DFT results

GGA-PBEsol gives Ba2Pd4As2BiSb (space group Cmcm) (remark: doubtful: it relaxed to a cell whose proportions differ from the given one's by over 8%) a density of states within about 0.4 eV of the Fermi level of 0.439 states/eV per atom and an energy of mixing from BaPd2AsSb and BaPd2AsBi in the I4/mmm structure of 1.903 meV/atom.

r2SCAN+D3(BJ) gives V₂Pt₂S₆TeSe (space group P1, no. 1) a density of states within about 0.4 eV of the Fermi level of 0.247 states/eV per atom, a spin polarisation near the Fermi level of 55.89 % and a largest spin moment on one atom of 1.228 μB.

r²SCAN predicts that a neutral antimony monovacancy (next to 2 Sn and 2 Zn) in ZnGaSnSb₃ (space group Imm2, no. 44) (30-atom simulation cell) has a density of states within about 0.4 eV of the Fermi level of 0.183 states/eV per atom.

r²SCAN predicts that TaPt₆Ga (space group Amm2, no. 38) has a density of states within about 0.4 eV of the Fermi level of 0.286 states/eV per atom and an energy relative to the P4/mmm order of 8.021 meV/atom.

LDA gives Ba₂Ag₃Al₄Sn (space group P4̄m2, no. 115) a density of states within about 0.4 eV of the Fermi level of 0.550 states/eV per atom.

TM gives a gallium substitutional on zinc in BaLaAu₂Zn₂ (space group P3̄m1, no. 164) (dopant: Ga, 12.5%) a density of states within about 0.4 eV of the Fermi level of 0.751 states/eV per atom.

mBEEF gives NbMoAs₂ (space group Imm2, no. 44) (1/1 SL) a density of states within about 0.4 eV of the Fermi level of 0.427 states/eV per atom.

SOGGA gives a neutral germanium monovacancy (site 10 of 10) in Ge₁₀Si₅C (space group P1, no. 1) (32-atom simulation cell) a density of states within about 0.4 eV of the Fermi level of 0.116 states/eV per atom.

HSE predicts that a boron substitutional on carbon in V₃GaC (space group Cmcm, no. 63) (1 out of 6) has a density of states within about 0.4 eV of the Fermi level of 0.400 states/eV per atom.

r²SCAN predicts that Pt₂GeSn (space group Pmmn, no. 59) has a density of states within about 0.4 eV of the Fermi level of 0.367 states/eV per atom.

LDA predicts that Zr3Ti3Ge2Si (space group P31m) has a density of states within about 0.4 eV of the Fermi level of 0.754 states/eV per atom.

r²SCAN gives Rh₃NiB₂ (space group C2/m, no. 12) a density of states within about 0.4 eV of the Fermi level of 0.574 states/eV per atom.

Experimentally, Mn2AlB2 (Cmmm) has an ordered moment of 0.71 μB (for Mn, 1.6 K, neutron powder diffraction). optPBE-vdW predicts that Mn₂AlB₂ MAB phase has a density of states within about 0.4 eV of the Fermi level of 0.581 states/eV per atom, a spin polarisation near the Fermi level of 10.33 % and a largest spin moment on one atom of 0.286 μB.

HSE predicts that a neutral V vacancy (site 3 of 4) in V15Ru (space group Pm-3m) (32-atom cell) has a density of states within about 0.4 eV of the Fermi level of 1.034 states/eV per atom.

GGA-PBEsol predicts that CaNiOS (space group Cmc2₁, no. 36) has a density of states within about 0.4 eV of the Fermi level of 0.867 states/eV per atom and a highest zone-centre vibration of the computed cell of 518.6 cm⁻¹.

r2SCAN+rVV10 gives Au substituting for Cu in BaCuSn (space group P63/mmc) (1 in 8) a density of states within about 0.4 eV of the Fermi level of 0.676 states/eV per atom.